First-principles data

orthorhombic Nb₂V₃B₆ (space group Cmmm, no. 65) was studied in r²SCAN, where its interband ε2 averaged over 800–2500 nm equals 35.

Within r²SCAN, a (10-10)-oriented trigonal Mg₂Rh₃Te surface (space group P-3m1, no. 164) (half a plane of RhTe termination above MgRh) is found to have a mean tensile surface stress (τ11 + τ22)/2 of 2.4 N/m.

Within r2SCAN+rVV10 with HSE06 band edges, P21/m NbSe3(001) on I-42d SiO2(001) (remark: this method failed a lab check: a barrier's change between two metals on one substrate) is found to have an n-type barrier height of 3.29 eV and a p-type barrier height of 4.54 eV.

Within HSE, orthorhombic Ba₂RuN₃ (space group Cmce, no. 64) is found to have a size of the largest magnetic moment inside any ruthenium atomic sphere of 0.42 μ_B and a size of the largest magnetic moment inside any nitrogen atomic sphere of 0.18 μ_B.

cubic Zr₇Ta (space group Fm-3m, no. 225) was studied in r²SCAN, where its Zr 4d contribution to N(EF) in states per eV per Zr atom equals 1.14 and its Ta 5d contribution to N(EF) in states per eV per Ta atom equals 1.16.

monoclinic C₆H₂KN₃O₇ (space group P2₁/m, no. 11) was studied in r2SCAN+rVV10 shifted to the HSE06 gap, where its refractive index n at 44° from [100] (λ = 589 nm) equals 1.50, its index of refraction along b at a wavelength of 589 nm equals 2.31 and its index of refraction at 589 nm for light polarized 33° from the c-axis equals 2.62.

Within PET-MAD-S 1.6 (machine-learned potential), a neutral Se vacancy (site 1 of 4) in TaW2MoSe8 (space group P-6m2) (36-atom cell, from the pure elements) (remark: doubtful: it includes the strain energy of another functional's geometry) is found to have a formation energy of 2.8 eV.

Substitutional yttrium on the titanium site neighboring substitutional yttrium on the titanium site in anatase titanium dioxide was studied in HSE (remark: the host may rearrange around Y_Ti–Y_Ti(+1)), where its donor level (0/+) above Ev equals 0.89 eV and its donor level (0/+) below Ec equals 2.75 eV.

Within r2SCAN+rVV10, monoclinic Bi₂Mg₈Te₅ (space group C2, no. 5) is found to have a ρ_calc of 4.23 g/cm^3, an E_compound − E_competing phases of 42 meV per atom and an atomisation energy per atom of 2.89 eV/atom.

Within r2SCAN+rVV10, Ba2CdSbP (space group P21/m) is found to have an E_above_hull of 26 meV per atom, an atomisation energy per atom of 3.48 eV/atom, a ρ_calc of 5.06 g/cm^3 and a formation enthalpy with spin-orbit coupling of -1.057 eV/atom.

TiTa2W3 (space group P4/mmm) was studied in HSE, where its frequency of the lowest Γ-point optical mode (negative values denote imaginary frequencies) equals 59.47 cm-1.

Within r²SCAN, orthorhombic CdCr₂SeS₃ (space group Imm2, no. 44) is found to have a CBM effective mass of 0.38 m_e.

Within r2SCAN+rVV10, orthorhombic RbNaPdSb₂ (space group Cmcm, no. 63) is found to have an EFG tensor eigenvalue Vzz for Rb of 4.02 ×10²¹ V/m², an asymmetry parameter of the electric field gradient at Rb of 0.70, a magnitude of the Rb quadrupole coupling constant of 13.0 MHz, a frequency of the uppermost Rb NQR line of 7.00 MHz, an EFG tensor eigenvalue Vzz for Na of 0.58 ×10²¹ V/m² and an asymmetry parameter of the electric field gradient at Na of 0.38.

Within r²SCAN, cubic NaBa₂IO₆ (space group Fm-3m, no. 225) is found to have a ⟨V_Bader⟩(Na) of 7.3 Å³, a ⟨V_Bader⟩(Ba) of 22.9 Å³, a ⟨V_Bader⟩(I) of 8.1 Å³ and a ⟨V_Bader⟩(O) of 14.0 Å³.

Within r2SCAN+rVV10, tetragonal Fr₂NbI₂Br₄ (space group I4/mmm, no. 139) is found to have a total magnetic moment per atom of 0.1 μB per atom.

Within r²SCAN, U4CoGa12 (space group Im-3m) is found to have a U 6d contribution to N(EF) in states per eV per U atom of 0.22, a U 5f contribution to N(EF) in states per eV per U atom of 0.50, a Co 3d contribution to N(EF) in states per eV per Co atom of 0.39, a Ga 4s contribution to N(EF) in states per eV per Ga atom of 0.011 and a Ga 4p contribution to N(EF) in states per eV per Ga atom of 0.084.

Within r2SCAN+SOC, monoclinic Al₂Zr₂Se₃S₃ (space group Pm, no. 6) is found to have a density of states within about 0.2 eV of the Fermi energy of 0.370 states/eV per atom.

Within r2SCAN+rVV10, monoclinic C₄H₈Cl₂CuN₂O₄ (space group C2/c, no. 15) is found to have an atomic volume of 10 Å^3/atom. As measured, it has a volume of 10.62 Å³/atom (150 K, diffraction).

Mg2Hg4SeS5 (space group Cm) was studied in ωB97X, where its calculated energy gap equals 6.0 eV.

Pt2Si on Si(001), with segregated Te was studied in r²SCAN, where its specific interface energy γi equals 0.74 J/m².

rhombohedral Sc₄NiPt₂Ag (space group R-3m, no. 166) was studied in r²SCAN, where its optical reflectivity R at 450 nm equals 26 %, its optical reflectivity R at 550 nm equals 37 %, its optical reflectivity R at 633 nm equals 48 % and its optical reflectivity R at 650 nm equals 51 %.

Within HSE, monoclinic AgVI₄ (space group C2/m, no. 12) is found to have a calculated energy gap of 0.1 eV.

orthorhombic pentamagnesium digallide (Mg₅Ga₂) (space group Ibam, no. 72) (wavelength: 633, thickness: 10) was studied in r2SCAN, from the optical spectrum, where its free-carrier plasma frequency ωp equals 5.12 eV.

Within r²SCAN, Cu2SiSe3 (space group Imm2) is found to have a total magnetic moment per atom of 0.0 μB per atom.

Within GGA-PBEsol, tetragonal CaAuAgGe₂ (space group I-4m2, no. 119) is found to have an elastic stiffness c33 of 141.4 GPa, an elastic stiffness c44 of 30.99 GPa, a Poisson's ratio (Voigt–Reuss–Hill average) of 0.343, a longitudinal acoustic velocity (polycrystalline average) of 3.839 km s⁻¹, a speed of sound (shear waves, polycrystal) of 1.878 km s⁻¹ and a Debye characteristic temperature from elastic data of 231.7 K.

ternary skutterudite Ge₃Ir₂S₃ (space group R-3, no. 148) was studied in derived from AMSET without the carriers' screening of phonons (r2SCAN's bands fitted to HSE06's, with spin-orbit coupling), and from the phonons' Boltzmann equation (r2SCAN), where its peak p-type ZT at 600 K with the lattice thermal conductivity scaled from 300 K equals 0.071.

Within r²SCAN, cubic Am₂CrGa₆ (space group Fm-3m, no. 225) is found to have a g(EF) of 0.42 per eV per atom.

Ca3GaAs3 (space group Pnma) was studied in r²SCAN, where its B equals 49.2 GPa.

Within r²SCAN, rhombohedral Ni₄Al₃Ge (space group R3, no. 146) is found to have a real dielectric function ε1(633 nm) of 7.4 and an absorptive part ε2 of the complex permittivity for 633 nm light of 25.

Within r²SCAN, tetragonal La₂Ni₄AsP₃ (space group P-4m2, no. 115) is found to have a plasma frequency ωp of 3.66 eV, a square root of the mean-square Fermi velocity of 4.70 ×10⁵ m/s, a resistivity–mean free path product (ρλ) of 18.3 ×10⁻¹⁶ Ω m², a minimum unscreened plasma frequency of 2.60 eV, a largest principal value of ωp of 4.09 eV and a ρ0λ along the best axis of 14.4 ×10⁻¹⁶ Ω m².

Within r2SCAN+U, cubic Cs₄In₃PuBr₁₂ (space group Im-3m, no. 229) is found to have an atomic volume of 39 Å^3/atom.

rhombohedral Au₃In₃Sb (space group R-3, no. 148) was studied in r²SCAN, where its average Bader charge of Au equals -0.81 e, its average Bader charge of In equals 0.71 e and its average Bader charge of Sb equals 0.30 e.